{"compound": "Mn2PN3", "space_group": "Cmc21", "method": "r2SCAN+rVV10", "max. AM spin splitting [eV]": 0.24, "average AM spin splitting [eV]": 0.042, "energy gain of the most stable altermagnetic configuration over the lowest non-altermagnetic one [meV per magnetic atom]": 0.0}
{"compound": "hexagonal zinc telluride", "space_group": "P63mc", "method": "HSE06", "computed Eg [eV]": 2.33, "measured": "ZnTe (P63mc): band gap 2.3 eV (nanostructure, micro-photoluminescence of single nanowires at room temperature)"}
{"compound": "HgVO3", "space_group": "Pnma", "method": "a study of an altermagnet's splitting in HSE06 (with r2SCAN+U's k-mesh correction)", "remark": "from a coarse k-mesh", "average altermagnetic splitting ⟨ΔE⟩ from HSE06 [eV]": 0.026}
{"compound": "K2CoPdF6", "space_group": "R-3", "method": "r2SCAN+U", "crystallographic density Dx [g/cm3]": 4.13, "formation energy with respect to competing phases [meV per atom]": 6}
{"compound": "Heusler TiRu2Al", "space_group": "Fm-3m", "method": "optB88-vdW", "volume per atom [Å^3/atom]": 14.1}
{"compound": "Sr3La2Ge3", "space_group": "P63/mcm", "method": "r2SCAN", "volume per atom [Å^3/atom]": 32.8}
{"compound": "tin triphosphide", "space_group": "R-3m", "method": "PBE", "total magnetic moment per atom [Bohr magnetons per atom]": 0.00}
{"compound": "SnClF3", "space_group": "I4mm", "method": "HSE06", "computed minimum direct band gap [eV]": 4.02}
{"compound": "BN", "space_group": "F-43m", "method": "PBE0", "computed Eg [eV]": 6.62, "measured": "band gap 6.0 eV (cubic)"}
{"compound": "CdMgZn2Se4", "space_group": "P-42m", "system": "neutral Mg vacancy (V_Mg), 32-atom cell", "method": "PBE", "average outward displacement of the defect's nearest neighbors [Å]": -0.133, "maximum displacement of a host atom from its unrelaxed position [Å]": 0.173}
{"compound": "HgPtO2", "space_group": "I41/a", "system": "no spin", "method": "r2SCAN+D4", "ΔEf [eV per atom]": -0.41}
{"compound": "LuSc(BO3)2", "space_group": "R-3c", "method": "PBE", "total magnetic moment per atom [Bohr magnetons per atom]": 0.00}
{"compound": "perovskite CaZrS3", "space_group": "Pnma", "method": "r2SCAN", "crystallographic density Dx [g/cm3]": 3.39, "formation energy with respect to competing phases [meV per atom]": 29, "crystal binding energy relative to isolated atoms [eV per atom]": 5.36}
{"compound": "Sc2Ge", "space_group": "P63/mmc", "method": "r2SCAN", "single-crystal elastic constant C33 [GPa]": 152.7, "single-crystal elastic constant C44 [GPa]": 56.62, "Voigt-Reuss-Hill Poisson ratio ν_VRH": 0.322, "speed of sound (longitudinal, polycrystalline) [km/s]": 5.356, "shear sound speed (polycrystalline) [km/s]": 2.747, "Debye temperature ΘD from the average sound velocity [K]": 340.1}
{"compound": "half-Heusler LuPdSb", "method": "LDA", "remark": "doubtful: the gap is so narrow that the bands may be inverted", "effective mass of electrons [mₑ]": 0.62}
{"compound": "cinnabar mercury telluride", "space_group": "P3121", "method": "r2SCAN+D4", "remark": "the crystal is unstable", "−ΔE_rxn for O2 uptake [eV per molecule]": 2.99}